Computed values

Compound, Space group, System, Functional, Result, measured
Ag₃NaSeS, "P6̄m2, no. 187", -, r²SCAN, crystallographic density D_x 5.67 g/cm³; cohesive energy per atom 2.97 eV atom⁻¹, -
lithium molybdenum selenide, "P6₃/m, no. 176", -, r²SCAN, nuclear quadrupole resonance (NQR) frequency of lithium-7 0.093 MHz; ⁷Li quadrupolar coupling constant 0.185 MHz, -
AgAsSe₂, "P2₁/c, no. 14", -, r²SCAN, volume per atom 24.9 Å³/atom, AgAsSe2 (R-3m): volume 22.54 Å³/atom (diffraction)
rock-salt calcium monoselenide, "Fm3̄m, no. 225", uniaxial [001] strain of +3%, HSE06, calculated E_g (direct) 3.978 eV, "unstrained CaSe (NaCl type, Fm-3m): smallest direct gap 4.9 eV (single crystal, 2 K, direct gap at X point)"
MgLu₂Po₄, "P2/m, no. 10", -, r2SCAN+rVV10, heat of formation -1.03 eV atom⁻¹, -
rock-salt lanthanum monoarsenide, -, -, LDA, bulk modulus 77 GPa, bulk modulus 92 GPa
ordered Zr₀.₇₅Ti₀.₂₅N, "Pm3̄m, no. 221", -, PBEsol, λ_e-ph 0.824; electron mean free path λ (300 K) 4.009 nm, -
L10 GaMn, "P4/mmm, no. 123", -, r²SCAN, volume per atom 14.1 Å³/atom, -
PtNa₂O₂, "Immm, no. 71", -, HSE06, calculated electronic band gap 3.33 eV, -
KNaTi2O5, Cm, -, HSE06, calculated electronic band gap 5.10 eV, -
ThNiCu, P6/mmm, -, r²SCAN, volume per atom 18.8 Å³/atom, -
Al, Fm-3m, "+2% uniaxial strain along [001], other dimensions held", PBE, "near-Fermi-level density of states (DOS, window half-width ≈ 0.2 eV) 0.417 states/eV per atom; mean magnitude of the group velocity on the Fermi surface 14.48 10⁵ m/s; ħω_p (directional average) 12.44 eV; ω_p (basal plane) 12.36 eV; ω_p ∥ c 12.60 eV; direction-averaged ρλ 5.077 10⁻¹⁶ Ω m²", "unstrained Al (Fm-3m): plasma energy 14.8 eV, plasma energy 14.76 eV (Drude fit to measurements, epsilon infinity taken as 1), plasma energy 15.2 eV (from fit of measured dielectric function to free-electron model, optical), product of resistivity and mean free path 7.6 10⁻¹⁶ Ω m² (single crystal, by Fuchs' model, residual resistivity against thickness)"
KLa2CuS4, C2/m, -, HSE06, calculated smallest direct gap 0.88 eV, -
Y₂CaSe₄, "P2/m, no. 10", -, r²SCAN, ε_∞ (r2SCAN) 5.86, -
Nb2VCN2, P-6m2, -, PBEsol, lowest optical-branch frequency at the BZ center (negative for an imaginary mode) 164.2 1/cm; basal-plane ρ_e-ph at 300 K 11.79 micro-ohm cm; phonon-limited resistivity along the c axis at 300 K 72.69 micro-ohm cm; λ_e-ph 0.223; electron mean free path λ (300 K) 9.296 nm, -
indium mononitride, -, +3% (0001) biaxial strain, PBEsol on HSE06 bands + spin-orbit coupling, "direction-averaged μ_e at 300 K 5170 cm²/(V s); average electron mobility μ_e parallel to the strain plane at 300 K 5686 cm²/(V s); 300 K electron mobility, perpendicular to the plane of strain 4139 cm²/(V s); p-type carrier mobility at 300 K (orientational average) 83.86 cm²/(V s); mean μ_p within the strained plane at T = 300 K 48.91 cm²/(V s); component of the hole mobility tensor normal to the strained plane at 300 K 153.7 cm²/(V s)", "InN (wurtzite, P63mc): electron mobility 3200 cm²/(V s) (298 K, low doping); unstrained InN (wurtzite, P63mc): hole mobility 30 cm²/(V s) (300 K)"